DFT results

L21 InMnAu2 / GGA-PBEsol / volume per atom: 17.3 Å³/atom
1T-PtSe2 (P-3m1) / r2SCAN+D3(BJ) / volume per atom: 21.0 Å³/atom; vs measured: volume 20.18 Å³/atom (diffraction)
CaSiO3 (C2/c) / r²SCAN / volume per atom: 12.5 Å³/atom; vs measured: CaSiO3 (P-1): volume 13.23 Å³/atom (diffraction)
OsCuO3 (R-3) / PET-OMat-S (machine-learned potential) (remark: doubtful: it relaxed to a cell whose proportions differ from the given one's by over 8%) / volume per atom: 10.9 Å³/atom
CdSe (Fm-3m), -2% (001) biaxial strain / PET-MAD-S 1.6 (machine-learned potential) / volume per atom: 22.4 Å³/atom; vs measured: unstrained CdSe (P63mc): volume 28.05 Å³/atom (diffraction)
BaSrTi2O6 (Fm-3m) / r²SCAN / volume per atom: 12.3 Å³/atom
2H-Ag / r²SCAN / volume per atom: 17.3 Å³/atom; vs measured: volume 17.81 Å³/atom (diffraction)
Sc3Rh2 (P4/mmm) / r²SCAN / volume per atom: 18.2 Å³/atom
VPdAu (Pmmm), 1/1 superlattice / r²SCAN / volume per atom: 15.0 Å³/atom
AgPb2Cl6 (P42/mnm) / r2SCAN+rVV10 / volume per atom: 29.1 Å³/atom
MgHgZnTe3 (Imm2) / GGA-PBEsol / volume per atom: 31.9 Å³/atom
CaAl2Se4 (R-3m) / r²SCAN / volume per atom: 26.4 Å³/atom
fcc Ir (Fm-3m), -3% biaxial strain in the (110) plane / MEAM (force field) / volume per atom: 13.6 Å³/atom; vs measured: unstrained Ir (Fm-3m): volume 14.15 Å³/atom (diffraction)
TiPd12Cu3 (P4/mmm) / r²SCAN / volume per atom: 14.3 Å³/atom
CaYCu4 (F-43m) / GGA-PBEsol / volume per atom: 16.4 Å³/atom
CaC2-type SrC2, +0.5% (100) biaxial strain / LDA / volume per atom: 17.9 Å³/atom; vs measured: unstrained SrC2 (I4/mmm): volume 19.09 Å³/atom (diffraction)